ZrVN2 in R-3m / DFT-PBEsol / min. optical phonon freq. at Γ (imag. as negative): 163.0 1/cm
Na2O in Fm-3m / DFT-PBEsol / speed of sound (longitudinal, polycrystalline): 6.134 km/s / isotropic aggregate V_S: 3.626 km/s / θ_D from the mean sound velocity: 494.3 K
CdI2-type HfSe2 / r2SCAN+D4 / exfoliation energy: 13.7 meV/Å^2
NaBiO2 in P21/c / DFT-r2SCAN / mass density: 5.66 g/cc / energy relative to the most stable decomposition products: 70 meV per atom / cohesive energy: 3.67 eV atom⁻¹
8H-ZnS in P63mc, (0001) plane strained biaxially by +1% / GLLB-SC / electron effective mass: 0.20 m₀ [experimental value: unstrained ZnS (phase not stated): electron mass = 0.28 m_e (at Γ)]
YCuTe2 in Pnma / DFT-r2SCAN / calculated band-gap energy: 0.85 eV [experimental value: YCuTe2 (low-temperature trigonal, P-3m1): band gap = 0.6 eV (ceramic)]
Th2IrGe2 in C2/m / PBEsol, fully quasi-harmonic / direction-averaged CLTE (PBEsol, full QHA, T = 300 K): 9.1 10⁻⁶/K
dolomite CaMgC2O6 in R-3, P = 8 GPa / DFT-PBEsol / min. optical phonon freq. at Γ (imag. as negative): 129.3 1/cm
Y3Pd2Pt4In3 in P-3m1 / DFT-PBEsol / net magnetization: 0.00 μ_B/atom
Ir2RhPt in I4/mmm / DFT (LDA) / density of states within about 0.2 eV of the Fermi energy: 1.260 states/eV per atom / average v_F: 4.513 10⁵ m/s
MoGe in P213 / DFT-PBE / density of states within about 0.2 eV of the Fermi energy: 0.721 states/eV per atom
Fr2NaLuCl6 in Fm-3m / r2SCAN+rVV10 / net magnetization: 0.00 μ_B/atom
AgNCO in R3m / DFT-PBEsol / min. optical phonon freq. at Γ (imag. as negative): 52.83 1/cm
InGaAl2P4 in I-42m / r2SCAN+rVV10 / mass density: 3.50 g/cc / energy relative to the most stable decomposition products: 8 meV per atom / cohesive energy: 3.99 eV atom⁻¹
Cs2BaTe2 in R-3m / the learned potential PET-OMat, at its own relaxed structure and not DFT's / MLIP-relaxed volume: 54.97 A^3/atom / formation energy from a machine learning potential at its own optimized geometries: -1.227 eV atom⁻¹ / energy relative to competing phases from a machine-learning potential at its own optimized geometries: 120 meV per atom
LiLuO2 in I41/amd / DFT-r2SCAN / mass density: 7.50 g/cc / energy relative to the most stable decomposition products: 7 meV per atom / cohesive energy: 6.07 eV atom⁻¹
GePbCSn in Pmm2 / PET-OMat-S (machine-learned potential) / VRH shear modulus G: 18.54 GPa / VRH-averaged elastic modulus E: 49.60 GPa
Rb3GeSe3 in C2/m / r2SCAN+rVV10 / mass density: 3.95 g/cc / energy relative to the most stable decomposition products: -23 meV per atom / cohesive energy: 3.27 eV atom⁻¹
KGaSi in P63/mmc / Boltzmann equation in r2SCAN / relative coherence contribution to the lattice thermal conductivity at 300 K (BTE, r2SCAN): 1 % / lattice thermal conductivity (κ_xx + κ_yy + κ_zz)/3 at 300 K (r2SCAN, BTE): 8.93 W m-1 K-1 / highest-to-lowest directional ratio of lattice thermal conductivity κ_l at 300 K obtained by solving the BTE with r2SCAN force constants: 4.92 / smallest eigenvalue of the κ_L tensor at 300 K (r2SCAN-BTE): 2.47 W m-1 K-1 / average relative linewidth ⟨Γ/ω⟩ at 300 K from the r2SCAN phonon Boltzmann equation: 0.7 % / lattice thermal conductivity κ_L at 300 K with 50 nm grains (r2SCAN): 5.5 W m-1 K-1
ScCuSn in P63mc / r2SCAN+rVV10 / V/N: 18.8 A^3/atom
Ti5Te4 in I4/m / r2SCAN+rVV10 / mass density: 6.34 g/cc / energy relative to the most stable decomposition products: -71 meV per atom / cohesive energy: 4.64 eV atom⁻¹
CrAsO4 in Cmmm / r2SCAN+U / E_AFM − E_FM at the same geometry: -46.4 meV per magnetic atom / change in E_AFM − E_FM per 1% volume expansion: 1.47 meV per magnetic atom / relative volume excess of the ferromagnetic state over the antiparallel spin state: 0.17 % / FM/AFM ratio of local magnetic moment magnitudes: 1.01 / relative reduction in E_FM − E_AFM at ΔV/V = +1%: 3.2 % / energy difference E_FM − E_AFM at the same geometry: 46 meV per magnetic atom
BaHfN2 in P4/nmm / DFT-HSE06 / calculated lowest direct bandgap: 2.28 eV [experimental value: smallest direct gap = 2.18 eV (298 K, diffuse reflectance)]
Gd2Ru3Ir2Ga9 in I4/mmm / DFT-r2SCAN / net magnetization: 1.00 μ_B/atom